Calculated properties

Mn2VSbO6 (P21/c)
functional: r2SCAN+U
electron mass parallel to the b-axis: 4.5 mₑ
c-axis electron effective mass: 21 mₑ

RhCa3Ba (P6_3/mmc)
functional: r2SCAN meta-GGA
elastic stiffness C11: 26.6 GPa
elastic stiffness C12: 6.5 GPa
elastic stiffness C13: 7.7 GPa
elastic stiffness C33: 42.7 GPa
elastic stiffness C44: 11.2 GPa

Al3Ni5 (Cmmm)
functional: r2SCAN meta-GGA
phonon energy at which the cumulative resistivity at 77 K reaches 50% of its total: 19 meV

Hf5Si3 on InAlAs2(001)
functional: r2SCAN meta-GGA
interfacial energy: 0.29 J/m2

Ru2Y3 (P6_3/m)
functional: r2SCAN meta-GGA
lightness in the CIE L*a*b* color space: 79
CIE 1976 a* coordinate: 2
CIELAB b* (+ yellow, − blue): -2
chroma (C*ab): 3

K2CaMgSb2 (P-4m2)
functional: r2SCAN+rVV10
⟨q_Bader⟩(K): 0.76 e
⟨q_Bader⟩(Ca): 1.34 e
⟨q_Bader⟩(Mg): 1.46 e
⟨q_Bader⟩(Sb): -2.16 e

SrCaC2O6 (Pmc2_1), n-type carriers
functional: r2SCAN+SOC
(S²σ/τ)_max at T = 300 K subject to abs(S) ≥ 100 μV/K: 5.0 ×10¹⁰ W/(m K² s)

NiBiSe (P2_13)
functional: r2SCAN meta-GGA
λ: 0.30
relative contribution of the three lowest phonon branches to λ: 10 %
superconducting Tc: 0.00 K
anisotropic superconducting transition temperature: 0.00 K
phonon-enhanced Sommerfeld coefficient: 5.5 mJ/(K² mol of formula units)
D(EF) including both spins: 0.61 per eV per atom

wurtzite-derived Mg2SbN3 (Cmc21)
functional: r2SCAN meta-GGA
BTE-calculated LTC along the a axis at 300 K using r2SCAN: 38.36 W/(m K)
lattice contribution to the thermal conductivity along b at 300 K (Boltzmann transport, r2SCAN meta-GGA): 38.98 W/(m K)
c-axis lattice thermal conductivity at 300 K from the Boltzmann transport equation with r2SCAN: 47.82 W/(m K)
phonon mean free path at which the normalized cumulative κL reaches 0.5 (BTE with r2SCAN, T = 300 K): 279.3 nm
mean κ_lat at 300 K with no phonon–isotope scattering (r2SCAN phonon BTE): 43.24 W/(m K)
Γ_4ph/Γ_total of heat-carrying phonons at 300 K (r2SCAN, BTE): 2.3 %

VTaTi2N6 (P4mm)
functional: r2SCAN meta-GGA
average volume per atom: 10.8 Å^3/atom

D022-GaMn3 (I4/mmm), -2% uniaxial strain along [001]
functional: r2SCAN meta-GGA
magnetization M: 0.50 μB per atom
experiment: unstrained GaMn3 (D022, I4/mmm): saturation moment per atom = 0.26 μB

double perovskite WCoCa2O6
functional: HSE06 hybrid DFT
calculated minimum direct energy gap: 3.67 eV
calculated Eg^SOC: 3.50 eV

Gd2Sn2O7(110) (Fd-3m) on a CaF2(110) (Fm-3m) substrate
functional: r2SCAN+rVV10 with HSE06 band edges
remark: 4f levels left out
Ev(Gd2Sn2O7) - Ev(CaF2): 2.32 eV
Ec(Gd2Sn2O7) - Ec(CaF2): -2.61 eV

CrTa3 (P4/mmm)
functional: r2SCAN meta-GGA
average QTAIM atomic volume of Ta: 17.4 Å^3
average QTAIM atomic volume of Cr: 13.6 Å^3

Pb3Sn2 (Cmcm)
functional: PBEsol with the coupling to phonons
electronic heat capacity coefficient γel: 14.32 mJ/(mol K²)

BiAgCu5Ca6P5 (P-62m)
functional: r2SCAN meta-GGA
enthalpy of formation: -0.89 eV per atom

Sr2MnZnO2SeS (P3m1), 1 + 1 superlattice
functional: LDA+U
average volume per atom: 19.4 Å^3/atom

InSb2S4I (C2/m), 121Sb Mössbauer parameters
functional: r2SCAN+rVV10
isomer shift (IS) at the Sb site relative to InSb: -6.99 mm/s
Sb quadrupole coupling constant: 6.37 mm/s
electric field gradient (EFG) Vzz at antimony nuclei: -14.5 ×10²¹ V/m²
η of the EFG at Sb: 0.49

Hg4AuAg3S4 (P-1)
functional: r2SCAN meta-GGA
electron effective mass m*: 0.26 mₑ

Sr2DyRuO6 (P21/c)
functional: r2SCAN meta-GGA
total magnetic moment μ_tot excluding 4f electrons: 0.00 μB per formula unit

orthorhombic indium(II) sulfide
functional: DFT (PBEsol)
remark: without LO-TO splitting
top zone-centre optical mode: 319 cm^-1
experiment: highest zone-centre phonon = 317.6 cm⁻¹ (single crystal, 300 K, Raman scattering)

GeSi5C5Sn (P3m1)
functional: HSE06 hybrid DFT
average volume per atom: 12.5 Å^3/atom

FeCdLi2F6 (P1)
functional: HSE06 hybrid DFT
highest Fe on-site moment magnitude within atom-centered spheres: 3.44 μ_B

HgLiSeI (R3m)
functional: HSE06 hybrid DFT
calculated min. direct gap: 0.924 eV
harmonic mean of the directional hole effective masses: 0.200 mₑ

GaHg2AgS4 (I-42m)
functional: r2SCAN meta-GGA
ratio of bulk to shear moduli (K/G): 3.72
longitudinal wave velocity: 3.71 km/s
vt: 1.65 km/s
average speed of sound: 1.86 km/s
Debye temp.: 193 K
κph,min: 0.47 W/(m K)

HfZrO (Cmmm), gap: HSE06
functional: r2SCAN, with independent particles
thickness for OD 3 at 193 nm: 56 nm
index of refraction of the film at 193 nm: 1.57
k (film, λ = 193 nm): 1.94

Ti3PdS6 (R-3)
functional: r2SCAN meta-GGA
reflectivity at 450 nm: 33 %
reflectivity at 550 nm: 38 %
reflectivity at 633 nm: 42 %
reflectivity at 650 nm: 41 %

brownmillerite-type Cr2Ca2O5
functional: r2SCAN+U
bulk modulus K: 140 GPa

IrRu3La2Ge4 (P-4m2)
functional: r2SCAN meta-GGA
⟨q_Bader⟩(La): 1.61 e
⟨q_Bader⟩(Ru): -0.56 e
⟨q_Bader⟩(Ir): -1.03 e
⟨q_Bader⟩(Ge): -0.13 e

ScTm2Na3O6 (C2/m)
functional: r2SCAN meta-GGA
electron mass parallel to the b-axis: 0.91 mₑ
effective mass of electrons at an angle of 6° to the normal of the (100) plane: 1.1 mₑ
conduction-band effective mass at 6° from the c axis: 1.5 mₑ

TiGeO4 (I-4)
functional: HSE06 hybrid DFT
average volume per atom: 21.3 Å^3/atom

Cu3KTe2 (C2/m)
functional: HSE06+SOC
Seebeck coefficient along the maximum-conductivity direction at zero doping and T = 900 K: 260 μV/K
S (undoped, second-best conducting axis, 900 K): -726 μV/K
intrinsic S at T = 900 K along the principal axis with the smallest σ: -803 μV/K